Simulation summary

La2RuCu3Ga4 [P-4m2], 99Ru Mössbauer spectroscopy by r2SCAN -> isomer shift (IS) at the Ru site relative to Ru metal -0.31 mm/s, Ru Mössbauer quadrupole coupling constant e²qQ 0.01 mm/s, principal component of the electric field gradient at the ruthenium site 0.087 ×10²¹ V/m², ruthenium electric field gradient (EFG) asymmetry parameter 0.00
Pt4AsTe3 [R-3m] by r2SCAN -> enthalpy of formation -0.3 eV per atom
Ti4MoSe4 [I4/m] by r2SCAN -> principal component of the electric field gradient at the titanium site -2.74 ×10²¹ V/m², titanium electric field gradient (EFG) asymmetry parameter 0.02, Ti NQCC (absolute value) 16.4 MHz, maximum titanium nuclear quadrupole resonance (NQR) frequency 3.51 MHz, principal component of the electric field gradient at the molybdenum site -11.8 ×10²¹ V/m², molybdenum electric field gradient (EFG) asymmetry parameter 0.00
cubic BaTiO3, gap: HSE06, wavelength: 589, thickness: 500 by r2SCAN with independent particles and HSE06's gap, at 589 nm -> index of refraction at λ = 589 nm (if hν is below the direct bandgap) 2.41, birefringence Δn at 589 nm for a photon energy below the direct gap 0.000
Sr2CuGeSi2 [Pmm2], spin-orbit: if heavy by r2SCAN with the coupling to phonons -> γ (r2SCAN, with SOC correction if any) 6.16 mJ/(mol K²)
Ca contact to CdS(0001) by r2SCAN with HSE06 band edges (remark: this method failed a lab check: a barrier's change between two contacts on one III–V crystal; this method failed a lab check: a barrier's change between two nitrides or other such compounds on Si or Ge) -> n-type Schottky barrier -0.69 eV, p-type Schottky barrier 2.85 eV
Li3LaBi2 [P-3m1] by HSE06 + SOC -> S (undoped, 300 K) -20 μV K⁻¹, S (undoped, 600 K) -17 μV K⁻¹, S (undoped, 900 K) -10 μV K⁻¹
NaC3O3N3H3Cl [P63/mmc] by r2SCAN -> shortest N–H bond length 1.04 Å, shortest C–O bond length 1.23 Å, shortest H–Cl bond length 2.06 Å, shortest Na–O bond length 2.41 Å
CoIr2Al3 [P4/mmm] by r2SCAN + SOC -> Co orbital moment for magnetization along the c axis 0.021 Bohr magnetons
BiTeF [P3m1] by HSE06+D3 -> lowest ω_opt(Γ) (< 0 if imaginary) 78.00 cm^-1
CrMnCo2 [I4/mmm] by r2SCAN -> optical dielectric constant (real part, 633 nm) 7.5, ε″(633 nm) 34
Y3Ga3Zn2N2 [R-3m] by HSE06 -> enthalpy of formation -0.4 eV per atom
K2ScUSe4 [P2/m] by r2SCAN+rVV10 -> theoretical Eg (with SOC) 0.00 eV
RhAuIn2 [P4/mmm] by r2SCAN -> rigidity modulus 19.8 GPa, E 56.4 GPa, Poisson coefficient 0.43, density ρ 12.1 g cm⁻³, bulk modulus B 126 GPa, Ranganathan–Ostoja-Starzewski anisotropy index 1.1
KVO3 [Pbcm] by r2SCAN -> B/G 2.84, longitudinal acoustic velocity 4.03 km/s, transverse acoustic velocity 1.97 km/s, average sound velocity 2.22 km/s, Debye characteristic temperature 264 K, glass limit of κ_lat 0.71 W m⁻¹ K⁻¹
Mn5Fe2Ni7 [P4/mmm], +2.4% biaxial strain in the (001) plane by HSE06 -> theoretical E_gap 0.0 eV
Rb2AgSb [Cmcm] by r2SCAN+D4 -> one-third of the trace of the high-frequency dielectric tensor 6.050, directionally averaged long-wavelength refractive index 2.460
NbVGeC [P63mc], spin-orbit: if heavy by r2SCAN -> phonon-limited resistivity along the most conductive direction at 300 K 29.43 micro-ohm cm, ratio of the resistivity along the least conductive direction to that along the most conductive 1.05, r2SCAN Ziman electron-phonon resistivity at 77 K, SOC-corrected where applicable 2.84 micro-ohm cm, temperature coefficient of the phonon-limited resistivity at 300 K (r2SCAN, with any spin-orbit correction) 0.429 % per K, r2SCAN Drude scattering time τ of electrons at 300 K, including any SOC correction 9.3 fs, plasma energy ħω_p calculated with r2SCAN, including any SOC shift 4.15 eV
Ni2In3(0001)/Cr2AlC(0001) junction by r2SCAN+rVV10 -> ideal work of separation 3.10 J/m^2, minimum interfacial distance 2.57 Å, Φ(Ni2In3) − Φ(Cr2AlC) -0.39 eV
CaMg14CoO16 [P4/mmm] by r2SCAN+U -> rms atomic displacement of calcium per Cartesian direction at 0 K 0.039 Å, rms atomic displacement of magnesium per Cartesian direction at 0 K 0.048 Å, rms atomic displacement of cobalt per Cartesian direction at 0 K 0.038 Å, rms atomic displacement of oxygen per Cartesian direction at 0 K 0.052 Å
Ti2Fe2IrPdAl2 [P-4m2] by r2SCAN -> theoretical E_gap 0.0 eV
TaCo2Al [Fm-3m], +0.5% biaxial strain in the (001) plane by BLYP (remark: doubtful: the smearing may have much effect on the result) -> magnetic moment 0.5 μB/atom; vs experimental value: unstrained TaCo2Al (Fm-3m): saturation moment per atom 0.375 μB
AgBi2S3Cl [P21/m] by r2SCAN -> principal component of the electric field gradient at the silver site -2.27 ×10²¹ V/m², silver electric field gradient (EFG) asymmetry parameter 0.51, principal component of the electric field gradient at the chlorine site -5.51 ×10²¹ V/m², chlorine electric field gradient (EFG) asymmetry parameter 0.70, Cl NQCC (absolute value) 10.9 MHz, maximum chlorine nuclear quadrupole resonance (NQR) frequency 5.87 MHz
Cu2InGaTe4 [I-42m], at 600 K by r2SCAN+rVV10 -> wavenumber below which modes carry 50% of the heat in a polycrystal with 100 nm grains 42 cm^-1, wavenumber below which modes carry 90% of the heat in a polycrystal with 100 nm grains 90 cm^-1
Li2TlAsI6 [R-3], +2% uniaxial strain along [0001], other dimensions held by PBEsol -> E(ε) − E(0) 0.683 meV per atom, σ_uniaxial (tensile > 0) 0.302 GPa
defect chalcopyrite ZnGa2Te4 by r2SCAN -> density ρ 5.50 g cm⁻³, E_compound − E_competing phases -16 meV per atom, cohesive energy Ec 2.78 eV per atom; vs experimental value: density 5.67 g/cm³ (defect chalcopyrite, structure assignment uncertain)
CaCuO2 [P4/mmm], Ca 2p3/2 core level by HSE06 -> EB referred to the valence-band maximum (VBM) 343.37 eV
NaNpI6 [R-3] by r2SCAN+rVV10 -> enthalpy of formation -1.0 eV per atom
Cs3Y3USe8 [R-3m] by r2SCAN+rVV10 -> average Bader charge of Cs 0.79 e, average Bader charge of Y 1.97 e, average Bader charge of U 2.00 e, average Bader charge of Se -1.29 e
Sr3As2O [Pbam] by r2SCAN+rVV10 -> enthalpy of formation -1.8 eV per atom
SrIr2P2 (10-11) [P3221], top layer half a layer of SrIr, then P, from the bulk band edges by HSE06 -> E_vac − E_VBM 3.9 eV
Cd3NiCr8S16 [P63mc] by r2SCAN -> density ρ 4.20 g cm⁻³, cohesive energy Ec 3.93 eV per atom